First-principles data

When Ti6CoPd5 (space group No. 12) is calculated with r²SCAN, the volume per atom is 15.2 Å^3/atom.
When V (space group Fddd) is calculated with r²SCAN, the spectral width of the indefinite-permittivity range is 0.00 eV and the average interband dielectric loss factor ε″ over the 800–2500 nm band is 36.
We ran r²SCAN on La2ZnAl7 (space group P4mm) and found that its average La Bader charge is 1.35 e and its average Al Bader charge is -0.13 e.
In the lab, Ba2BiTaO6 (R-3) shows a band gap of 3.2 eV (film, 40 nm, optical absorption). When monoclinic Ba2BiTaO6 (-1% uniaxial strain along [001]) is calculated with HSEsol, the calculated VBM–CBM gap is 3.50 eV.
When TlGaTe2 (space group No. 140) is calculated with r²SCAN+rVV10, the occupation n_6s per Tl atom is 1.9, the occupied Tl 6s band center relative to the valence band maximum is -4.93 eV, the occupation n_6p per Tl atom is 1.1, the occupation n_4s per Ga atom is 1.2, the occupied Ga 4s band center relative to the valence band maximum is -6.72 eV and the occupation n_4p per Ga atom is 1.8.
We ran r²SCAN+rVV10 on C19H16N2O2S (space group No. 2) and found that its electron effective mass along an axis tilted 19 degrees from [110] is 22 mₑ.
We ran r²SCAN with hybrid band edges on an amorphous Y0.7Ba0.3O1.35 gate dielectric on GaN (remark: a learned potential made the glass) and found that its hole barrier height is 0.602 eV.
When the Al_Sn defect (next to 1 Ag and 5 Sb) in AgSn5Sb4 (space group No. 69) (1 in 15) is calculated with r²SCAN, the density of states within about 0.4 eV of the Fermi energy is 0.454 states/eV per atom.
When Mn2Fe3 (space group No. 69) (at 6 GPa) is calculated with HSE12s (remark: doubtful), the volume per atom is 14.4 Å^3/atom.
We ran r²SCAN on Sr2ScAlS5 (space group Cmc21) and found that its formation energy is -2.10 eV/atom.
We ran r²SCAN on Ca6GaGe2 (space group No. 71) and found that its formation energy is -0.52 eV/atom.
When CaZrO3 (space group R3c) is calculated with r²SCAN, the lowest optical-branch frequency at the BZ center (negative for an imaginary mode) is 178.9 cm-1.
When BeZnSi2P4 (space group I-4) is calculated with r²SCAN+rVV10, the net spin moment is 0.00 Bohr magnetons per atom.
Measurements on CrB (Cmcm) find a volume of 8.55 Å³/atom (diffraction). We ran r²SCANh on CrB (space group Cmcm) and found that its volume per atom is 8.3 Å^3/atom.
When GaAl2P2N (space group Imm2) is calculated with r²SCAN, the lowest optical-branch frequency at the BZ center (negative for an imaginary mode) is 117.8 cm-1, the directionally averaged lattice thermal conductivity κL at 300 K is 25.31 W/(m·K) and the directionally averaged lattice thermal conductivity at 300 K without isotope scattering is 25.68 W/(m·K).
We ran r²SCAN on ScCm2TaO7 (space group Imma) and found that its occupation n_5d per Ta atom is 2.3, its occupied Ta 5d band center relative to the valence band maximum is -4.79 eV, its occupation n_2p per O atom is 4.9 and its occupied O 2p band center relative to the valence band maximum is -3.08 eV.
We ran r²SCAN+rVV10 with HSE06 band edges on the H_i defect in pyrite-type MgTe2 (space group No. 205) (in the growth that favours it most) and found that its formation energy (charge +1, Fermi level at VBM) is 1.16 eV, its formation energy (charge 0, Fermi level at VBM) is 2.14 eV and its formation energy (charge -1, Fermi level at VBM) is 2.79 eV.
We ran r²SCAN on Sr3Ga4 (space group No. 71) and found that its elastic shear modulus is 24 GPa and its modulus of elasticity is 59 GPa.
We ran r²SCAN on CaGaSi (space group No. 194) and found that its average interband dielectric loss factor ε″ over the 800–2500 nm band is 11.
We ran r²SCAN on MnNi9Al2 (space group No. 123) and found that its net spin moment is 0.60 Bohr magnetons per atom.
We ran r²SCAN+rVV10 on CaSnSb (space group No. 129) and found that its average interband dielectric loss factor ε″ over the 800–2500 nm band is 7.9.
We ran r²SCAN + SOC on holes in ThRu4P12 (space group Im-3) (remark: The undoped crystal's own electrons and holes change the coefficient by 10 μV/K or more up to 10¹⁸ per cm³ at 300 K, up to 10¹⁹ at 600 K and up to 10²⁰ at 900 K, and the second set's often at heavier doping and lower temperature too. Those values hang on the gap, and on giving electrons and holes the same relaxation time. r2SCAN usually makes a gap too narrow. HSE06 gives these bands a gap of 0.37 eV) and found that its peak relaxation-time-normalized power factor at 300 K is 2.0 ×10¹⁰ W/(m K² s), its peak relaxation-time-normalized power factor at 600 K is 5.2 ×10¹⁰ W/(m K² s) and its peak relaxation-time-normalized power factor at 900 K is 8.5 ×10¹⁰ W/(m K² s).
We ran r²SCAN shifted to the HSE06 gap on IrSbTe (space group No. 198) and found that its α_direct at λ = 589 nm is 12 per μm and its η_max of an ideal 0.5 μm thick solar cell (direct transitions only) is 21.5 %.
We ran r²SCAN on Y2Sc2BCl5 (space group C2/m) and found that its ρ × λ (worst axis) is 227 ×10⁻¹⁶ Ω m².
When LaFeCo2 (space group No. 166) is calculated with r²SCAN, the ρ × λ (worst axis) is 45.2 ×10⁻¹⁶ Ω m².
When an amorphous Y0.6Ga0.4O1.5 gate dielectric on Ge is calculated with r²SCAN (remark: a learned potential made the glass; this method failed its lab check), the density of the dielectric is 5.062 g/cm^3 and the electronic dielectric constant of the gate insulator is 3.655.
When Tm3Co4Ge13 (space group No. 223) is calculated with r²SCAN, the crystal density is 8.59 g/cm^3.
We ran r²SCAN on TiTaCAs (space group No. 164) and found that its calculated band-gap energy (incl. SOC) is 0.00 eV.
We ran r²SCAN on La2Th5O13 (space group R3m) and found that its in-plane electron effective mass m*ab is 0.60 mₑ.
We ran HSE on TlAg2RhF8 (space group No. 10) and found that its calculated VBM–CBM gap is 1.69 eV.
We ran r²SCAN on SrCaZnSn (space group No. 216) and found that its formation energy is -0.53 eV/atom.
When Ti2WAl (space group No. 123) is calculated with r²SCAN, the K0 is 153 GPa.